Computed values

1. Ni$_{3}$Ir intermetallic [Pm$\bar{3}$m, #221]: DFT (r2SCAN) intensity reflection coefficient at 450 nm 71 %, intensity reflection coefficient at 550 nm 68 %, intensity reflection coefficient at 633 nm 70 %, intensity reflection coefficient at 650 nm 70 %
2. Ga-1212 Sr$_{2}$EuCu$_{2}$GaO$_{7}$: DFT (r2SCAN) average phonon frequency 288 cm⁻¹, equivalent Debye temperature for the first phonon frequency moment 553 K, maximum phonon gap 15 cm⁻¹, zero-point vibrational energy (ZPVE) 53.6 meV atom⁻¹, specific heat capacity at constant volume c$_{V}$ (T = 298 K) 0.423 kJ/(kg K)
3. Ag$_{3}$SbF$_{8}$ [C222, #21]: r²SCAN+rVV10 shifted to the HSE06 gap photon energy at which the direct absorption coefficient reaches 1 μm⁻¹ 3.33 eV, theoretical absorption threshold measured from the band-gap energy 0.37 eV, photon energy at which the direct absorption coefficient reaches 10 μm⁻¹ 5.21 eV, 589 nm absorption coefficient due to k-conserving transitions 0.00 per μm, ideal solar conversion efficiency of a 0.5 micron thick PV cell without phonon-assisted absorption 2.9 %
4. Cr3Nb on amorphous SiO2: DFT (r2SCAN) (remark: a learned potential made the glass) effective metal work function 3.951 eV, work function of the separated electrode 3.795 eV
5. monoclinic HfO$_{2}$ [P2$_{1}$/c, #14], lithium interstitial migration, charge state +1: hybrid DFT (HSE06) migration barrier within the (1 0 0) plane 1.20 eV
6. Ca$_{3}$AgSn intermetallic [Cmcm, #63]: DFT (r2SCAN) interband ε$_{2}$ at 3 eV 6.1, interband ε$_{2}$ at 5 eV 4.3
7. rock-salt CsF [Fm-3m]: DFT (PBEsol) mean atomic volume 26.3 Å^3/atom; vs experimental value: volume 27.11 Å³/atom (diffraction)
8. RbTlAu2I4 [I222]: r²SCAN+rVV10 DOS effective mass m$_{d}$* of the conduction band 2.7 m₀, conduction-band effective DOS at room temperature 1.1e+20 cm⁻³, energy distance from the lowest conduction band to the next 0.79 eV, hole effective mass m$_{p}$* 1.5 m₀, valence-band density-of-states effective mass 2.2 m₀, valence-band effective DOS at room temperature 8.2e+19 cm⁻³